DFT results

When a neutral vacancy on the Se sublattice (next to 3 As) in a sheet of BiAsSe3 (supercell of 45 atoms) is calculated with HSE, the calculated max. energy gap near E_F is 1.091 eV.
When Tb2CuB8O16 (space group P21/c) is calculated with r2SCAN+U, the net magnetic moment excluding 4f moments is 1 μB per formula unit and the non-4f contribution to the magnetisation is 0.044 T.
We ran r2SCAN+rVV10 on Immm Sr2PdO3(001) on R-3c Al2O3(0001) and found that its separation work is 2.28 J/m², its shortest interatomic distance across the interface is 1.79 Å and its interface dipole (ID) is -2.54 eV.
We ran r²SCAN on Sr3Nb4O12 (space group Im-3m, No. 229) and found that its theoretical density is 5.36 g/cm3, its decomposition energy (negative if stable) is 3 meV atom⁻¹, its cohesive energy E_c is 6.56 eV/atom and its Fermi-level density of states is 0.19 per eV per atom.
We ran r²SCAN on Sc2ZrRu (space group Imm2) and found that its product of resistivity and electron mean free path along the least favourable axis is 18.2 ×10⁻¹⁶ Ω m².
When La2Rh4AuAs3 (space group P-4m2, No. 115) is calculated with r²SCAN, the interband part of Im ε(ω) at a photon energy of 0.5 eV is 48, the interband part of Im ε(ω) at a photon energy of 0.75 eV is 38, the interband part of Im ε(ω) at a photon energy of 1 eV is 36, the interband part of Im ε(ω) at a photon energy of 1.25 eV is 26, the interband part of Im ε(ω) at a photon energy of 1.5 eV is 19 and the interband part of Im ε(ω) at a photon energy of 2 eV is 17.
We ran DFT-LDA on Sn2SiGe3 (space group P3m1, No. 156) and found that its D(E) averaged from about 0.2 eV below to about 0.2 eV above E_F is 0.058 states/eV per atom.
We ran r²SCAN on BaAg2Al6 (space group P4/mmm) and found that its plasma energy ħω_p is 5.79 eV, its r.m.s. Fermi speed is 9.62 ×10⁵ m/s, its ρλ is 15.2 ×10⁻¹⁶ Ω m², its plasma frequency along the direction where it is lowest is 3.35 eV, its max. plasma freq. is 6.68 eV and its ρ_0λ along the best axis is 12.1 ×10⁻¹⁶ Ω m².
When LiURuO6 (space group P-31c, No. 163) is calculated with r²SCAN, the Bader volume averaged over Li sites is 2.9 Å³, the Bader volume averaged over U sites is 14.2 Å³, the Bader volume averaged over Ru sites is 9.7 Å³ and the Bader volume averaged over O sites is 12.6 Å³.
We ran SG4 on CdHg3Zn3Te7 (space group R3m, No. 160) (ε_biax = -1.2% in the (0001) plane) and found that its volume is 31.1 Å³/atom.
When C on O's site next to Zr on Si's site in α-quartz SiO2 (space group P3221) is calculated with PBE0 (remark: the host may rearrange around C_O–Zr_Si(+1)), the E(+/0) - E_VBM is 3.62 eV.
We ran r²SCAN on In4PAsSb2(11-20) surface (space group P3m1, No. 156) (film thickness 11.0 Å) and found that its conduction band minimum below the vacuum level is 3.98 eV.
When Sc4IrCu2Ga (space group R-3m, No. 166) is calculated with r²SCAN, the interband part of Im ε(ω) at a photon energy of 3 eV is 10 and the interband part of Im ε(ω) at a photon energy of 5 eV is 13.
We ran r2SCAN+rVV10 on C16H17NO5S (space group P-1, No. 2) and found that its Bader volume averaged over C sites is 9.5 Å³, its Bader volume averaged over H sites is 6.6 Å³, its Bader volume averaged over O sites is 16.1 Å³, its Bader volume averaged over N sites is 22.5 Å³ and its Bader volume averaged over S sites is 16.1 Å³.
We ran r2SCAN+rVV10 with HSE06 band edges on a film of Zn3Mo2O9 (001) on MgSb2O6 (001) and found that its hole barrier from Zn3Mo2O9 into MgSb2O6 is 0.424 eV and its electron barrier from MgSb2O6 into Zn3Mo2O9 is 1.56 eV.
When YCrO4 (space group I4122) is calculated with r2SCAN+U, the second-order elastic constant C11 is 229 GPa, the second-order elastic constant C12 is 63.1 GPa, the second-order elastic constant C13 is 90.3 GPa, the second-order elastic constant C33 is 319 GPa, the second-order elastic constant C44 is 51.1 GPa and the second-order elastic constant C66 is 16.6 GPa.
When Y2Ru3Ga (space group P63/mmc) is calculated with r²SCAN, the μ_Y is -0.12 μ_B, the μ_Ru is 0.88 μ_B and the μ_Ga is -0.03 μ_B.
Experimentally, AlO(OH) (Pmn21) has a volume of 7.05 Å³/atom (diffraction). When δ-AlO(OH) (space group Pmn21, No. 31) is calculated with r²SCAN, the volume is 7.0 Å³/atom.
When Ca2HgZnTe4 (space group R3m, No. 160) is calculated with HSE, the calculated E_g^dir is 1.301 eV and the hole conductivity effective mass (directional harmonic mean) is 0.270 m0.
We ran r²SCAN on NiRh3Zn4 (space group P4/mmm, No. 123) and found that its R(450 nm) is 51 %, its R(550 nm) is 52 %, its R(633 nm) is 55 % and its R(650 nm) is 55 %.
We ran PBEsol, with the gap widened to HSE06's on ordered Ba0.5Ca0.5Br2 (space group P2/c, No. 13) and found that its ion-clamped dielectric constant (E_g increased to the HSE06 value) is 3.0 and its ε_static (E_g widened to the HSE06 value) is 7.5.
We ran r2SCAN shifted to the HSE06 gap on Li2ZnSnSe4 (space group Pc) and found that its calculated offset of the absorption onset above the band gap is 0.06 eV, its energy at which direct absorption first reaches 10 per micrometre is 3.11 eV, its direct absorption coefficient at 589 nm is 0.00 per μm and its theoretical maximum power conversion efficiency of a 0.5 μm thick solar cell from direct absorption is 10.0 %.
When Cr5Ga (space group Cmmm, No. 65) is calculated with r²SCAN, the average QTAIM charge of Cr is 0.11 e and the average QTAIM charge of Ga is -0.56 e.
We ran r²SCAN on Ag3AsS4 (space group Pmn21, No. 31) and found that its m_h* (∥ a) is 0.52 m0, its b-axis hole effective mass is 1.7 m0 and its hole effective mass along the c axis is 3.0 m0.
We ran HSE on K3Y2NpTe6 (space group C2/m, No. 12) and found that its calculated minimum direct energy gap is 2.20 eV.
When W (110) on a Zr-ended SrZrO3 (101) substrate is calculated with r2SCAN+rVV10 (remark: this method failed a lab check: a work of adhesion's change between two substrates), the ideal work of separation (W_sep) is 1.94 J/m², the W_ad (capped at 2γ_metal) is 1.94 J/m² and the equilibrium wetting angle θ_eq is 120 °.
When NaLi2CuS2 (space group Ibam, No. 72) is calculated with r²SCAN, the 3d-projected electron count per Cu site in the occupied bands is 9.7, the centroid of the occupied Cu 3d PDOS (E_VBM = 0) is -1.28 eV, the 3p-projected electron count per S site in the occupied bands is 5.3 and the centroid of the occupied S 3p PDOS (E_VBM = 0) is -2.37 eV.
When LaVGe3 (space group P63/mmc, No. 194) is calculated with r²SCAN, the modulus of the vanadium nuclear quadrupole coupling e²Qq/h is 0.704 MHz, the position of the highest-frequency peak in the vanadium NQR spectrum is 0.151 MHz, the EFG V_zz (Ge) is 3.04 ×10²¹ V/m², the asymmetry parameter of the electric field gradient at Ge is 0.83, the modulus of the germanium nuclear quadrupole coupling e²Qq/h is 14.4 MHz and the position of the highest-frequency peak in the germanium NQR spectrum is 2.26 MHz.
We ran r2SCAN+U on ZnCoAl4O8 (space group F-43m, No. 216) and found that its B/G is 2.02, its longitudinal wave velocity is 8.83 km s⁻¹, its shear-wave speed c_s is 4.82 km s⁻¹, its mean acoustic wave velocity is 5.38 km s⁻¹, its Debye temperature is 757 K and its κ_L,min is 2.3 W/m-K.
When ZrSe3 (P21/m) is measured, the optical gap is 1.25 eV (ZrSe3 type). We ran HSE on ZrSe3 (space group P21/m, No. 11) and found that its calculated band gap is 1.04 eV.
We ran r²SCAN on CdSe (space group P42/mnm, No. 136) and found that its lowest ω_opt(Γ) (< 0 if imaginary) is 11.39 cm⁻¹.
We ran r2SCAN+U on Na3Ni2PtO6 (space group C2/m, No. 12) and found that its Bader volume averaged over Na sites is 7.5 Å³, its Bader volume averaged over Ni sites is 8.8 Å³, its Bader volume averaged over Pt sites is 12.3 Å³ and its Bader volume averaged over O sites is 12.3 Å³.